We ran r2SCAN on ordered Nb$_3$In$_{0.5}$Al$_{0.5}$ (space group Pm-3) and found that its volume is 18 Å³ per atom.

We ran BLYP on Mg$_6$CuZn (space group I4/mmm) and found that its volume is 20 Å³ per atom.

When Cs$_2$SeF$_2$BrCl$_3$ (space group Fmm2) is calculated with r2SCAN, the volume is 30 Å³ per atom.

We ran r2SCAN on Sc$_3$RuSi$_3$ (space group C2/m) and found that its volume is 17 Å³ per atom.

When sidorenkite (Na$_3$Mn(CO$_3$)(PO$_4$)) is calculated with r²SCAN+U+rVV10, the volume is 12 Å³ per atom. In the lab, it shows a volume of 12.01 Å³/atom (300 K, diffraction).

When Mg2CdZnSe4 (space group I-42m) is calculated with r2SCAN, the volume is 26 Å³ per atom.

We ran r²SCAN+U on Ba$_3$FeTc$_2$O$_9$ (space group P-3m1) and found that its volume is 13 Å³ per atom.

We ran PET-OMat-S (machine-learned potential) on KLuO$_2$ (space group P6$_3$/mmc) (at 10 gigapascals) and found that its volume is 14 Å³ per atom.

We ran HSE06 on Ag$_2$HgBr$_2$I$_2$ (space group P1) and found that its volume is 37 Å³ per atom.

We ran r2SCAN on La$_2$Pd$_2$SiAs (space group P-6m2) and found that its volume is 23 Å³ per atom.

When Cs$_3$K$_2$UO$_6$ (space group C2/m) is calculated with r2SCAN, the volume is 21 Å³ per atom.

When CsMo$_3$I$_3$Cl$_4$ (space group P-31c) is calculated with r²SCAN+U+rVV10, the volume is 33 Å³ per atom.

When MgGa$_2$GeN$_4$ (space group Amm2) is calculated with LDA, the volume is 11 Å³ per atom.

When Cu$_2$NiTeO$_6$ (space group I2$_1$2$_1$2$_1$) is calculated with r²SCAN+U, the volume is 11 Å³ per atom.

We ran r²SCAN+rVV10 on BaCaF (space group P4/nmm) and found that its volume is 34 Å³ per atom.

We ran PET-OMat-S (machine-learned potential) on CoPSe (space group P2$_1$/c) and found that its volume is 15 Å³ per atom.